Calculated properties

Task: estimate the r²SCAN result for NbPd2 (Immm) (-1.2% biaxial strain in the (001) plane).
Answer: calculated energy gap 0.0 eV

Experimentally, AgInO2 (R-3m) has a band gap of 1.92 eV (α, delafossite).
Task: estimate the M08-SO result for delafossite silver indium oxide (R-3m) (remark: doubtful: the step to a band edge, which was taken from another method's bands, may not hold here).
Answer: calculated energy gap 4.4 eV

Q: What does r²SCAN+rVV10 give for rhombohedral CuInSiGeO6 (R3)?
A: The calculated energy gap is 0.0 eV.

Task: estimate the r²SCAN+U result for tetragonal strontium cobalt vanadate (I4_1cd).
Answer: calculated energy gap 2.8 eV

Q: What does PBE0-1/3 give for tetragonal BeCN2 (I-4m2)?
A: The calculated energy gap is 6.5 eV.

Q: What does r²SCANh give for inverse spinel MgGa2O4 (Imma)?
A: The calculated energy gap is 4.4 eV.

Task: estimate the GGA-PBEsol result for monoclinic Mg5SnS5Se (Pm).
Answer: calculated energy gap 1.0 eV

Q: What does optB88-vdW give for Hf2GaSb3 (P-4m2) (at 3 GPa)?
A: The calculated energy gap is 0.0 eV.

Q: What does HSE give for tetragonal La4SnPbGe4 (P4/m)?
A: The calculated energy gap is 0.0 eV.

Q: What does HSE give for trigonal WO3N2H4 (P3_221)?
A: The calculated energy gap is 4.7 eV.

Task: estimate the HSE result for tetragonal Cu2BeSnTe4 (I-42m).
Answer: calculated energy gap 0.3 eV

Q: What does HSE give for monoclinic C6H8AgBrN2 (P2_1/c)?
A: The calculated energy gap is 3.7 eV.

Experimentally, Ti3O5(OH)2 (layered trititanate, C2/m) has a band gap of 3.65 eV (nanostructure, UV-vis diffuse reflectance).
Task: estimate the LAK result for monoclinic hydrogen trititanate (C2/m).
Answer: calculated energy gap 3.6 eV

Task: estimate the HSE result for orthorhombic Cs2PdSe2 (Immm).
Answer: calculated energy gap 1.9 eV

Q: What does HSE give for orthorhombic RbK2IrO2 (Pnnm)?
A: The calculated energy gap is 2.8 eV.

Task: estimate the r²SCAN result for orthorhombic MgIrGa4 (Pmma).
Answer: calculated energy gap 0.0 eV

Q: What does r²SCAN give for PtAu2Sn4 (C2/m)?
A: The calculated energy gap is 0.0 eV.

Q: What does HSE give for KLuO2 (R-3m)?
A: The calculated energy gap is 5.5 eV.

Q: What does r²SCAN+rVV10 give for hexagonal scandium antimonide (P6_3/mmc) (at 0.5 GPa)?
A: The calculated energy gap is 0.0 eV.

Q: What does HSE give for monoclinic Cu4AlGaS6 (Cm) (+1.2% biaxial strain in the (001) plane)?
A: The calculated energy gap is 0.0 eV.

Q: What does HSE give for K2BeSnF6 (P1)?
A: The calculated energy gap is 5.9 eV.

Q: What does GW (G₀W₀@r²SCAN) give for monoclinic NaLi3O4 (C2/m)?
A: The calculated energy gap is 5.6 eV.

Task: estimate the HSE result for tetragonal MnCrTiO6 (P4_2nm).
Answer: calculated energy gap 1.8 eV

Task: estimate the HSE result for monoclinic Rb2PrInCl6 (P2_1/c) (remark: 4f levels left out).
Answer: calculated energy gap 4.2 eV

Q: What does HSE give for monoclinic Ni3Pt (C2/m)?
A: The calculated energy gap is 0.0 eV.

Q: What does r²SCANh give for Ba2SnTcO6 (P4/mmm)?
A: The calculated energy gap is 1.6 eV.

Q: What does GGA-PBEsol give for rock-salt germanium carbide?
A: The calculated energy gap is 0.0 eV.

Q: What does GGA-PBEsol give for tetragonal Fe5GaAl4(110) (P4/mmm) (8.1 Å film)?
A: The calculated energy gap is 0.0 eV.

Task: estimate the HSE result for orthorhombic platinum(II) sulfate (Ibam).
Answer: calculated energy gap 3.1 eV

Task: estimate the r²SCAN result for rhombohedral YSc2AlN4 (R-3m) (-0.8% biaxial strain in the (10-10) plane).
Answer: calculated energy gap 0.5 eV

Task: estimate the r²SCAN+U result for tetragonal CuGaCrO4 (P4_122).
Answer: calculated energy gap 0.4 eV

Task: estimate the r²SCAN result for trigonal Ba3Bi2WO9 (P-3c1).
Answer: calculated energy gap 2.2 eV